Bulk modulus, by material and method

### hcp Fe
| source | value | notes |
|---|---|---|
| r²SCAN | 147 GPa | calculated |
| lab | 163 GPa | hcp, 298 K, Vinet EoS fit, extrapolated to zero pressure, high-pressure X-ray diffraction |
| lab | 160.2 GPa | ε (hcp), 300 K, Vinet EOS fit, high-pressure phase extrapolated to zero pressure, x-ray diffraction compression |
| lab | 160 GPa | hcp (ε), approximate; high-pressure phase, extrapolated to zero pressure, compression equation of state |
| lab | 172 GPa | ϵ (hcp), 300 K, high-pressure phase, extrapolated to zero pressure, centroid of several studies, static and shock compression |

### B2 CoAl
| source | value | notes |
|---|---|---|
| PBE | 179.7 GPa | calculated |
| PBE0 | 125 GPa | calculated |
| LDA | 207.7 GPa | calculated |
| PBEsol | 194.4 GPa | calculated |
| r²SCAN | 196 GPa | calculated |
| lab | 162 GPa | - |

### NaCl-type NaH
| source | value | notes |
|---|---|---|
| PBE | 23.35 GPa | calculated |
| r²SCAN | 24 GPa | calculated |
| LDA | 27.6 GPa | calculated |
| r2SCAN+rVV10 | 25 GPa | calculated |
| PBEsol | 24.12 GPa | calculated |
| lab | 19.4 GPa | powder, high-pressure X-ray diffraction |

### YCI (C2/m)
| source | value | notes |
|---|---|---|
| PBEsol | 21 GPa | calculated |
| r2SCAN+rVV10 | 31 GPa | calculated |
| r2SCAN+D4 | 27 GPa | calculated |
| lab | 37 GPa | layered monoclinic C2/m, 300 K, neutron powder diffraction under pressure |

### α-Zr (P63/mmc)
| source | value | notes |
|---|---|---|
| PBE | 93.82 GPa | calculated |
| LDA | 104 GPa | calculated |
| vdW-DF2 | 89.4 GPa | calculated |
| r²SCAN | 95 GPa | calculated |
| PBEsol | 98.83 GPa | calculated |
| lab | 91.1 GPa | - |
| lab | 92 GPa | hcp (alpha), 300 K, XRD P-V-T data |
| lab | 89.8 GPa | hcp, polycrystal, 298 K |

### eitelite Na2Mg(CO3)2
| source | value | notes |
|---|---|---|
| LDA | 84.9 GPa | calculated |
| PBEsol | 69.3 GPa | calculated |
| PBEsol, Reuss's bound at 300 K, on the crystal relaxed again in that | 55.2 GPa | calculated |
| r²SCAN | 76 GPa | calculated |
| PBE | 61.6 GPa | calculated |
| lab | 71.1 GPa | single crystal, synchrotron single-crystal XRD in a diamond-anvil cell to 13.7 GPa |
| lab | 68.6 GPa | single crystal, synchrotron single-crystal XRD in a diamond-anvil cell |

### CeRhIn5 (P4/mmm)
| source | value | notes |
|---|---|---|
| LAK | 61 GPa | calculated |
| AM05 | 80.1 GPa | calculated |
| revPBE+D3 | 78.9 GPa | calculated |
| LDA | 89.1 GPa | calculated |
| PBEsol | 81.9 GPa | calculated |
| lab | 78.2 GPa | tetragonal HoCoGa5 type, powder, 10 K, high-pressure x-ray diffraction |
| lab | 78.4 GPa | tetragonal HoCoGa5 type, powder, 295 K, high-pressure x-ray diffraction |

### UB2 (P6/mmm)
| source | value | notes |
|---|---|---|
| r²SCAN | 205 GPa | calculated |
| PBEsol | 225 GPa | calculated |
| lab | 216 GPa | - |